First-principles data

At the optB88-vdW level, Ta$_3$V$_2$N$_5$ (Amm2) shows a calculated bandgap energy of 0.00 eV.
At the DFT-PBEsol level, sphalerite ZnTe shows a mean atomic volume of 28.0 A^3/atom. As measured, ZnTe (F-43m) has a volume of 28.08 Å³/atom (diffraction).